CeLiKI₅ (C2/c) was studied in r2SCAN+U, where its net magnetic moment μ equals 0.00 μ_B/atom.

AlNiDy (P6̄2m) was studied in DFT (r2SCAN), where its reflectivity (450 nm) equals 55 %, its reflectivity (550 nm) equals 54 %, its reflectivity (633 nm) equals 52 % and its reflectivity (650 nm) equals 51 %.

Au(001) on CaMoO4(001) (scheelite structure) was studied in r2SCAN+rVV10 (remark: this method failed a lab check: a work of adhesion's change between two substrates), where its interfacial work of separation equals 0.48 J m⁻², its Wad (capped at 2γ_metal) equals 0.48 J m⁻² and its contact angle equals 131 deg.

Pu₂HgCuO₈ (P2/m) was studied in r2SCAN+U, where its cell volume per atom equals 13.6 Å3/atom.

Within r2SCAN shifted to the HSE06 gap, Lu₂RaF₈ (C2/m) is found to have a refractive index (589 nm, 46° from c) of 1.57, an index of refraction at 38° to the a-axis for a wavelength of 589 nm of 1.58 and a refractive index along the b axis at 589 nm of 1.59.

Mg3PtGa3 (C2/m) was studied in DFT (r2SCAN), where its K0 equals 64 GPa.

Within DFT (r2SCAN), Hf2MnB2 (P4/mbm) is found to have a shortest B–B distance of 1.81 angstrom, a shortest Hf–B distance of 2.45 angstrom and a shortest Mn–B distance of 2.48 angstrom.

chalcopyrite MgSiP₂ (I4̄2d) (r2SCAN-optimized structure) was studied in an optimally tuned hybrid, where its computed band-gap energy equals 2.22 eV. Measurements on MgSiP2 (I-42d) find a band gap of 2.34 eV (chalcopyrite, UV-vis-NIR transmittance).